First-principles data

Task: estimate the r2SCAN+U result for Ti4O5 (I4/m).
Answer: 300 K volume 10.67 Å³/atom, crystal density (300 K) 4.69 g/cm3, B<sub>static</sub> 179 GPa, bulk modulus B at 0 K 174 GPa, bulk modulus B at 300 K 172 GPa and constant-pressure heat capacity at 300 K 175.5 J/(mol K)

Q: What does r2SCAN give for D019 Mn<sub>3</sub>Sn?
A: The 300 K volume is 16.78 Å³/atom, the crystal density (300 K) is 7.02 g/cm3, the B<sub>static</sub> is 76 GPa, the bulk modulus B at 0 K is 74 GPa, the bulk modulus B at 300 K is 72 GPa and the constant-pressure heat capacity at 300 K is 99.2 J/(mol K).
Experiment gives it a volume of 15.77 Å³/atom (diffraction) and a bulk modulus of 64.5 GPa (hexagonal kagome, antiferromagnetic, single crystal, 300 K, resonant ultrasound spectroscopy).

Q: What does r2SCAN+rVV10 give for rhombohedral ordered ZnTe<sub>0.25</sub>Se<sub>0.75</sub> (R3m, No. 160)?
A: The 300 K volume is 24.00 Å³/atom, the crystal density (300 K) is 5.41 g/cm3, the B<sub>static</sub> is 63 GPa, the bulk modulus B at 0 K is 62 GPa, the bulk modulus B at 300 K is 61 GPa and the constant-pressure heat capacity at 300 K is 47.8 J/(mol K).

Q: What does r2SCAN give for tetragonal Be1 Cu2 Ge1 S4 (I-42m, No. 121)?
A: The 300 K volume is 17.36 Å³/atom, the crystal density (300 K) is 4.03 g/cm3, the B<sub>static</sub> is 88 GPa, the bulk modulus B at 0 K is 86 GPa, the bulk modulus B at 300 K is 84 GPa and the constant-pressure heat capacity at 300 K is 175.2 J/(mol K).

Task: estimate the r2SCAN result for zinc-blende GeSi (F-43m).
Answer: 300 K volume 21.45 Å³/atom, crystal density (300 K) 3.90 g/cm3, B<sub>static</sub> 84 GPa, bulk modulus B at 0 K 83 GPa, bulk modulus B at 300 K 82 GPa and constant-pressure heat capacity at 300 K 43.0 J/(mol K)

Q: What does r2SCAN give for Ba3Lu4O9 (R3)?
A: The 300 K volume is 16.33 Å³/atom, the crystal density (300 K) is 7.98 g/cm3, the B<sub>static</sub> is 120 GPa, the bulk modulus B at 0 K is 118 GPa, the bulk modulus B at 300 K is 115 GPa and the constant-pressure heat capacity at 300 K is 346 J/(mol K).
When it is measured, the volume is 16.24 Å³/atom (diffraction).

Q: What does r2SCAN give for MnCu7 (Fm-3m)?
A: The 300 K volume is 12.09 Å³/atom, the crystal density (300 K) is 8.58 g/cm3, the B<sub>static</sub> is 148 GPa, the bulk modulus B at 0 K is 145 GPa, the bulk modulus B at 300 K is 139 GPa and the constant-pressure heat capacity at 300 K is 196.0 J/(mol K).

Q: What does r2SCAN give for high-pressure delta-vanadium pentoxide (V2O5)?
A: The 300 K volume is 10.31 Å³/atom, the crystal density (300 K) is 4.18 g/cm3, the B<sub>static</sub> is 123 GPa, the bulk modulus B at 0 K is 119 GPa, the bulk modulus B at 300 K is 115 GPa and the constant-pressure heat capacity at 300 K is 124.6 J/(mol K).
Measurements on V2O5 (Pmmn) find a volume of 12.80 Å³/atom (292 K, diffraction), a density of 3.357 g/cm³ and a bulk modulus of 50 GPa. Measurements on V2O5 (shcherbinaite, Pmmn) find a heat capacity of 127.74 J/(mol K) (298 K).

Task: estimate the r2SCAN result for cubic Ge1 Hf1 (Fm-3m, No. 225).
Answer: 300 K volume 20.02 Å³/atom, crystal density (300 K) 10.41 g/cm3, B<sub>static</sub> 122 GPa, bulk modulus B at 0 K 121 GPa, bulk modulus B at 300 K 119 GPa and constant-pressure heat capacity at 300 K 48.0 J/(mol K)

Task: estimate the r2SCAN result for Sn3GeO8 (Immm).
Answer: 300 K volume 11.48 Å³/atom, crystal density (300 K) 6.71 g/cm3, B<sub>static</sub> 208 GPa, bulk modulus B at 0 K 202 GPa, bulk modulus B at 300 K 200 GPa and constant-pressure heat capacity at 300 K 220 J/(mol K)

Q: What does r2SCAN give for tetragonal B1 Hf5 N4 (I4/m, No. 87)?
A: The 300 K volume is 12.14 Å³/atom, the crystal density (300 K) is 13.12 g/cm3, the B<sub>static</sub> is 254 GPa, the bulk modulus B at 0 K is 249 GPa, the bulk modulus B at 300 K is 246 GPa and the constant-pressure heat capacity at 300 K is 201 J/(mol K).

Task: estimate the r2SCAN+U result for CaMoO3 (P21/c).
Answer: 300 K volume 12.12 Å³/atom, crystal density (300 K) 5.04 g/cm3, B<sub>static</sub> 179 GPa, bulk modulus B at 0 K 174 GPa, bulk modulus B at 300 K 172 GPa and constant-pressure heat capacity at 300 K 99.5 J/(mol K)
Measurements on CaMoO3 (Pnma) find a volume of 11.84 Å³/atom (diffraction). Measurements on CaMoO3 (perovskite type, Pnma) find a density of 5.171 g/cm³ (X-ray cell volume).

Task: estimate the r2SCAN+rVV10 result for orthorhombic Cd2 Se3 Zn1 (Imm2, No. 44).
Answer: 300 K volume 26.39 Å³/atom, crystal density (300 K) 5.53 g/cm3, B<sub>static</sub> 58 GPa, bulk modulus B at 0 K 57 GPa, bulk modulus B at 300 K 57 GPa and constant-pressure heat capacity at 300 K 144.0 J/(mol K)

Task: estimate the r2SCAN+rVV10 result for Cd2TeSe (P-4m2).
Answer: 300 K volume 31.52 Å³/atom, crystal density (300 K) 5.68 g/cm3, B<sub>static</sub> 48 GPa, bulk modulus B at 0 K 47 GPa, bulk modulus B at 300 K 47 GPa and constant-pressure heat capacity at 300 K 97.2 J/(mol K)

Task: estimate the r2SCAN result for monoclinic Cu1 La4 O7 (C2/m, No. 12).
Answer: 300 K volume 15.38 Å³/atom, crystal density (300 K) 6.58 g/cm3, B<sub>static</sub> 123 GPa, bulk modulus B at 0 K 120 GPa, bulk modulus B at 300 K 116 GPa and constant-pressure heat capacity at 300 K 262 J/(mol K)

Task: estimate the r2SCAN+U result for rhombohedral Ca1 Ni4 O8 (R-3m, No. 166).
Answer: 300 K volume 12.04 Å³/atom, crystal density (300 K) 4.27 g/cm3, B<sub>static</sub> 99 GPa, bulk modulus B at 0 K 96 GPa, bulk modulus B at 300 K 95 GPa and constant-pressure heat capacity at 300 K 229 J/(mol K)

Task: estimate the r2SCAN result for chalcopyrite copper gallium diselenide (CuGaSe2).
Answer: 300 K volume 22.04 Å³/atom, crystal density (300 K) 5.49 g/cm3, B<sub>static</sub> 70 GPa, bulk modulus B at 0 K 68 GPa, bulk modulus B at 300 K 67 GPa and constant-pressure heat capacity at 300 K 95.6 J/(mol K)
Experimentally, it has a volume of 21.76 Å³/atom (293 K, diffraction), a density of 5.45 g/cm³ (chalcopyrite) and a bulk modulus of 71 GPa (chalcopyrite).

Task: estimate the r2SCAN result for orthorhombic Ca5 Ga2 N4 (Cmce, No. 64).
Answer: 300 K volume 17.67 Å³/atom, crystal density (300 K) 3.38 g/cm3, B<sub>static</sub> 75 GPa, bulk modulus B at 0 K 73 GPa, bulk modulus B at 300 K 71 GPa and constant-pressure heat capacity at 300 K 239 J/(mol K)
Measurements on Ca5 Ga2 N4 (phase not stated) find a density of 3.42 g/cm³ (orthorhombic, X-ray density).

Q: What does r2SCAN give for Nb4O5 (P42/nmc)?
A: The 300 K volume is 11.96 Å³/atom, the crystal density (300 K) is 6.97 g/cm3, the B<sub>static</sub> is 247 GPa, the bulk modulus B at 0 K is 242 GPa, the bulk modulus B at 300 K is 240 GPa and the constant-pressure heat capacity at 300 K is 175.5 J/(mol K).
Experiment gives Nb4O5 (P42/nmc) a volume of 11.83 Å³/atom (diffraction).

Task: estimate the r2SCAN result for δ-Ni<sub>2</sub>Al<sub>3</sub> (P-3m1, No. 164).
Answer: 300 K volume 13.67 Å³/atom, crystal density (300 K) 4.82 g/cm3, B<sub>static</sub> 145 GPa, bulk modulus B at 0 K 142 GPa, bulk modulus B at 300 K 139 GPa and constant-pressure heat capacity at 300 K 111.5 J/(mol K)
Experiment gives it a density of 4.9 g/cm³.

Q: What does r2SCAN give for bromellite (beryllium oxide) (BeO)?
A: The 300 K volume is 6.96 Å³/atom, the crystal density (300 K) is 2.98 g/cm3, the B<sub>static</sub> is 225 GPa, the bulk modulus B at 0 K is 216 GPa, the bulk modulus B at 300 K is 215 GPa and the constant-pressure heat capacity at 300 K is 25.8 J/(mol K).
When it is measured, the volume is 6.90 Å³/atom (diffraction), the density is 3 g/cm³ (fiber), the bulk modulus is 220.1 GPa (adiabatic) and the heat capacity is 6.11 cal/(mol K) (α, 298 K).

Task: estimate the r2SCAN result for delafossite AgRhO2 (R-3m).
Answer: 300 K volume 12.87 Å³/atom, crystal density (300 K) 7.83 g/cm3, B<sub>static</sub> 160 GPa, bulk modulus B at 0 K 156 GPa, bulk modulus B at 300 K 154 GPa and constant-pressure heat capacity at 300 K 77.6 J/(mol K)

Q: What does r2SCAN give for triclinic Ba2 O9 P2 Te1 (P-1, No. 2)?
A: The 300 K volume is 15.62 Å³/atom, the crystal density (300 K) is 4.62 g/cm3, the B<sub>static</sub> is 54 GPa, the bulk modulus B at 0 K is 52 GPa, the bulk modulus B at 300 K is 51 GPa and the constant-pressure heat capacity at 300 K is 251 J/(mol K).

Task: estimate the r2SCAN result for trigonal Co1 Ge1 Mn1 (P3m1, No. 156).
Answer: 300 K volume 12.97 Å³/atom, crystal density (300 K) 7.96 g/cm3, B<sub>static</sub> 123 GPa, bulk modulus B at 0 K 120 GPa, bulk modulus B at 300 K 118 GPa and constant-pressure heat capacity at 300 K 71.7 J/(mol K)

Task: estimate the r2SCAN result for NiAs-type aluminum arsenide (AlAs).
Answer: 300 K volume 18.36 Å³/atom, crystal density (300 K) 4.61 g/cm3, B<sub>static</sub> 93 GPa, bulk modulus B at 0 K 90 GPa, bulk modulus B at 300 K 87 GPa and constant-pressure heat capacity at 300 K 47.8 J/(mol K)
In experiments on it, the bulk modulus is 73 GPa (NiAs type, high-pressure phase, extrapolated to zero pressure, EDXD). In experiments on AlAs (F-43m), the volume is 22.67 Å³/atom (diffraction) and the heat capacity is 46 J/(mol K) (single crystal). In experiments on AlAs (phase not stated), the density is 3760 kg/m³ (4 K).

Task: estimate the r2SCAN result for B-Nb2O5 (C2/c).
Answer: 300 K volume 12.15 Å³/atom, crystal density (300 K) 5.19 g/cm3, B<sub>static</sub> 111 GPa, bulk modulus B at 0 K 110 GPa, bulk modulus B at 300 K 109 GPa and constant-pressure heat capacity at 300 K 130.9 J/(mol K)
Experiment gives it a volume of 11.91 Å³/atom (diffraction) and a density of 5.29 g/cm³ (B, X-ray). Experiment gives Nb2O5 (phase not stated) a heat capacity of 133.5 J/(mol K).

Q: What does r2SCAN give for wurtzite zinc selenide (ZnSe)?
A: The 300 K volume is 22.96 Å³/atom, the crystal density (300 K) is 5.22 g/cm3, the B<sub>static</sub> is 65 GPa, the bulk modulus B at 0 K is 64 GPa, the bulk modulus B at 300 K is 63 GPa and the constant-pressure heat capacity at 300 K is 47.6 J/(mol K).
In the lab, it shows a volume of 22.39 Å³/atom (diffraction) and a density of 5.28 g/cm³ (wurtzite). In the lab, ZnSe (F-43m) shows a bulk modulus of 64 GPa and a heat capacity of 49 J/(mol K) (300 K).

Task: estimate the r2SCAN result for CuAu-ordered Ga<sub>0.5</sub>Al<sub>0.5</sub>N.
Answer: 300 K volume 10.99 Å³/atom, crystal density (300 K) 4.71 g/cm3, B<sub>static</sub> 204 GPa, bulk modulus B at 0 K 199 GPa, bulk modulus B at 300 K 198 GPa and constant-pressure heat capacity at 300 K 32.8 J/(mol K)

Q: What does r2SCAN+rVV10 give for MgCd7Te8 (F-43m)?
A: The 300 K volume is 34.61 Å³/atom, the crystal density (300 K) is 5.49 g/cm3, the B<sub>static</sub> is 42 GPa, the bulk modulus B at 0 K is 42 GPa, the bulk modulus B at 300 K is 41 GPa and the constant-pressure heat capacity at 300 K is 389 J/(mol K).

Q: What does r2SCAN give for 6H-perovskite Ba<sub>3</sub>ZnSb<sub>2</sub>O<sub>9</sub>?
A: The 300 K volume is 14.61 Å³/atom, the crystal density (300 K) is 6.55 g/cm3, the B<sub>static</sub> is 115 GPa, the bulk modulus B at 0 K is 112 GPa, the bulk modulus B at 300 K is 108 GPa and the constant-pressure heat capacity at 300 K is 314 J/(mol K).
Experimentally, Ba3ZnSb2O9 (P63/mmc) has a volume of 14.29 Å³/atom (diffraction).

Task: estimate the r2SCAN+rVV10 result for ZnTe (F-43m).
Answer: 300 K volume 28.36 Å³/atom, crystal density (300 K) 5.65 g/cm3, B<sub>static</sub> 52 GPa, bulk modulus B at 0 K 52 GPa, bulk modulus B at 300 K 51 GPa and constant-pressure heat capacity at 300 K 48.4 J/(mol K)
Experimentally, it has a volume of 28.22 Å³/atom (diffraction), a density of 5.636 g/cm³ (cubic, single crystal, 298 K), a bulk modulus of 50.9 GPa and a heat capacity of 49.52 J/(mol K) (298.15 K, adiabatic calorimetry).

Q: What does r2SCAN give for triclinic P4 Ru1 Si4 (P1, No. 1)?
A: The 300 K volume is 16.94 Å³/atom, the crystal density (300 K) is 3.67 g/cm3, the B<sub>static</sub> is 128 GPa, the bulk modulus B at 0 K is 126 GPa, the bulk modulus B at 300 K is 125 GPa and the constant-pressure heat capacity at 300 K is 180.9 J/(mol K).